LaCo<sub>2</sub>SiP (space group I4mm) was studied in r2SCAN meta-GGA, where its interband ε2 (3 eV) equals 11 and its interband ε2 (5 eV) equals 8.4.

Within HSE06 hybrid DFT, CaCl6K2Mn (space group #148) is found to have a calculated least direct gap of 5.80 eV.

Within r2SCAN meta-GGA, ZrTi2In (space group P4/mmm) is found to have a net magnetic moment of 0.00 μB per atom.

Within r2SCAN meta-GGA, MnUSe3 (space group Cmcm) is found to have a volume of 23.1 Å³ per atom. Experiment gives it a volume of 22.84 Å³/atom (diffraction).

tetragonal CuAl<sub>2</sub>(211) on top of monoclinic LaTaO<sub>4</sub>(011) was studied in r²SCAN+rVV10 with HSE06 band edges (remark: this method failed a lab check: a barrier's change between two metals on one substrate), where its electron barrier equals 0.51 eV and its hole barrier equals 4.49 eV.

intermetallic SrPdAgSn<sub>2</sub> (space group I-4m2) was studied in r2SCAN meta-GGA, where its quadrupole coupling size (Pd) equals 15.4 MHz, its highest NQR line (Pd) equals 4.61 MHz, its field gradient Vzz (Ag) equals 1.23 ×10²¹ V/m², its field gradient's asymmetry (Ag) equals 0.00, its field gradient Vzz (Sn) equals 9.52 ×10²¹ V/m² and its field gradient's asymmetry (Sn) equals 0.12.

Within r2SCAN meta-GGA, hafnium vanadium gallium nitride (Hf<sub>3</sub>VGa<sub>2</sub>N<sub>2</sub>) (space group P3m1) is found to have a states at the Fermi level per eV per atom of its element (Hf 5d) of 0.43, a states at the Fermi level per eV per atom of its element (V 3d) of 0.53, a states at the Fermi level per eV per atom of its element (Ga 4s) of 0.009, a states at the Fermi level per eV per atom of its element (Ga 4p) of 0.12 and a states at the Fermi level per eV per atom of its element (N 2p) of 0.041.

intermetallic UPb (space group I4<sub>1</sub>/amd) was studied in r2SCAN meta-GGA, where its states at the Fermi level equals 0.98 per eV per atom.

Within MACE-MPA-0 (machine-learned potential), Ag<sub>2</sub>CuAsO<sub>4</sub> (space group I-4) is found to have a lowest optical phonon at the zone centre (negative if imaginary) of -35.26 cm⁻¹.

intermetallic La<sub>4</sub>Cu<sub>3</sub>Bi<sub>8</sub> (space group P-4m2) was studied in r²SCAN+rVV10, where its resistivity times mean free path along worst axis equals 166 ×10⁻¹⁶ Ω m².

Ti<sub>2</sub>Rh<sub>2</sub>Cu<sub>2</sub>InAl (space group P-4m2) was studied in r2SCAN meta-GGA, where its colour CIELAB (L*) equals 75, its colour CIELAB (a*) equals 3, its colour CIELAB (b*) equals 3 and its colour CIELAB (C*) equals 5.

Within r2SCAN meta-GGA, KNa<sub>2</sub>BO<sub>3</sub> (space group Pmmn) is found to have a net magnetic moment of 0.00 μB per atom.

CaO<sub>4</sub>Br<sub>2</sub> (space group Ccce) was studied in BLYP+D3(BJ), where its lowest optical phonon at the zone centre (negative if imaginary) equals 71.30 cm⁻¹, its mean electronic relative permittivity equals 3.838 and its long-wavelength refractive index (mean over directions) equals 1.959.

Within r2SCAN meta-GGA, intermetallic Y<sub>4</sub>Co<sub>2</sub>Sn<sub>5</sub> (space group C2/m) is found to have an elastic constant (C11) of 109 GPa, an elastic constant (C12) of 44.9 GPa, an elastic constant (C13) of 43.8 GPa, an elastic constant (C22) of 127 GPa, an elastic constant (C23) of 60.5 GPa and an elastic constant (C33) of 128 GPa.

HfTiTa2B4 (space group Pmm2) was studied in r2SCAN meta-GGA, where its states at the Fermi level per eV per atom of its element (Hf 5d) equals 0.70, its states at the Fermi level per eV per atom of its element (Ti 3d) equals 1.01, its states at the Fermi level per eV per atom of its element (Ta 5d) equals 0.57 and its states at the Fermi level per eV per atom of its element (B 2p) equals 0.076.

Within r²SCAN+U, a (11-1)-oriented surface of cesium sodium cobalt fluoride (Cs<sub>2</sub>NaCoF<sub>6</sub>) (space group C2/m) (terminated by Cs over F) is found to have a surface energy of 0.29 J/m².

Within r2SCAN meta-GGA, intermetallic ZrTaAl<sub>2</sub> (space group Pnma) is found to have a states at Fermi level with spin-orbit coupling of 0.42 per eV per atom and a cohesive energy with spin-orbit coupling of 5.44 eV/atom.

Within r2SCAN meta-GGA, calcium chromium nitride (Ca<sub>3</sub>CrN<sub>3</sub>) (space group Cmcm) is found to have an electron mass (along a) of 0.54 m_e, an electron mass (along c) of 1.4 m_e and an electron mass (along b) of 1.7 m_e.

Cd6MgZnS6Se2 (space group Fmm2) (+1.2% biaxial strain in the (010) plane) was studied in HSE06 hybrid DFT, where its calculated band gap equals 2.03 eV.

Within PBE0, the F–Al complex (F<sub>i</sub>–Al<sub>Ga</sub>) in indium gallium zinc oxide (InGaZnO<sub>4</sub>) (space group P2/m) (ordered alloy phase) (remark: Al_Ga–F_i(+1) can rearrange into a lower defect; Al_Ga–F_i can rearrange into a lower defect; F_i(+1) can rearrange into a lower defect; F_i can rearrange into a lower defect) is found to have a binding energy (positive if they attract) (Al_Ga(0) + F_i(+1) → Al_Ga–F_i(+1)) of 0.21 eV.

H in an interstitial position (H<sub>i</sub>) in potassium sodium gallium antimonide (K<sub>6</sub>Na<sub>3</sub>GaSb<sub>4</sub>) (space group P6<sub>3</sub>/mmc) was studied in r²SCAN+rVV10 with HSE06 band edges, where its zero phonon line (electron capture at charge 0) equals 0.98 eV, its relaxation energy (electron capture at charge 0) equals 0.28 eV, its mean phonon energy (electron capture at charge 0) equals 20 meV, its lower bound on the Huang Rhys factor (electron capture at charge 0) equals 13.8, its classical barrier to nonradiative capture (electron capture at charge 0) equals 0.44 eV and its emission peak if radiative (electron capture at charge 0) equals 0.70 eV.

Within HSE06 hybrid DFT, rubidium silver cerium bromide (RbAgCeBr<sub>6</sub>) (space group P-31c) is found to have a calculated band gap of 1.86 eV.

Within r²SCAN0, CePO4 (space group P21/c) is found to have a bulk modulus of 125 GPa. Experimentally, CePO4 (P21/c) has a bulk modulus of 121 GPa (polycrystal).

intermetallic Ta<sub>3</sub>Nb<sub>4</sub>In (space group P4/mmm) was studied in r2SCAN meta-GGA, where its bulk modulus equals 176 GPa.

A vacancy on the Sr sublattice (VSr) in SrHg<sub>2</sub>O<sub>2</sub>Cl<sub>2</sub> (space group P2<sub>1</sub>/c) was studied in r²SCAN with HSE06 band edges (remark: further charges may be stable), where its transition level above valence band (+2/0) equals 0.93 eV, its transition level below conduction band (+2/0) equals 2.15 eV, its transition level above valence band (-1/-2) equals 1.43 eV and its transition level below conduction band (-1/-2) equals 1.65 eV.

zinc-blende manganese monosulfide was studied in r2SCAN meta-GGA, where its density equals 3.40 g/cm³, its energy above competing phases equals -99 meV/atom and its cohesive energy equals 4.21 eV/atom. When it is measured, the density is 3.3 g/cm³ (β, cubic, 298 K). When MnS (phase not stated) is measured, the cohesive energy is 185 kcal/mol (four-coordinate structure).

rubidium lutetium manganese sulfide (RbLuMnS<sub>3</sub>) (space group Cmcm) was studied in r²SCAN with spin–orbit coupling, where its magnetic anisotropy constant equals 0.046 MJ/m³ and its magnetic anisotropy energy equals 0.042 meV per magnetic atom.

Within r2SCAN meta-GGA, ErB2C2 (space group P4/mbm) is found to have a formation energy of -0.53 eV per atom.

LaYBi2 (space group R-3m) was studied in r²SCAN+rVV10, where its states at the Fermi level per eV per atom of its element (La 5d) equals 0.13, its states at the Fermi level per eV per atom of its element (La 4f) equals 0.030, its states at the Fermi level per eV per atom of its element (Y 4d) equals 0.10, its states at the Fermi level per eV per atom of its element (Bi 6s) equals 0.00 and its states at the Fermi level per eV per atom of its element (Bi 6p) equals 0.077.

rhombohedral GaF<sub>3</sub>(0001)/cubic SrCl<sub>2</sub>(111) was studied in r²SCAN+rVV10 with HSE06 band edges, where its valence offset (film less substrate) equals -3.16 eV and its conduction offset (film less substrate) equals -2.05 eV.

Within r²SCAN with spin–orbit coupling, free carriers (electrons) in Ca<sub>5</sub>Si<sub>2</sub>N<sub>6</sub> (space group C2/c) is found to have a Seebeck coefficient at 600 K (doping 1e+18 per cm³) of -536 μV/K, a Seebeck coefficient at 600 K (doping 1e+19 per cm³) of -343 μV/K, a Seebeck coefficient at 600 K (doping 1e+20 per cm³) of -184 μV/K and a Seebeck coefficient at 600 K (doping 1e+21 per cm³) of -78 μV/K.

intermetallic LaAg<sub>4</sub>Au (space group F-43m) was studied in r2SCAN meta-GGA, where its interband ε2 (3 eV) equals 7.9 and its interband ε2 (5 eV) equals 5.6.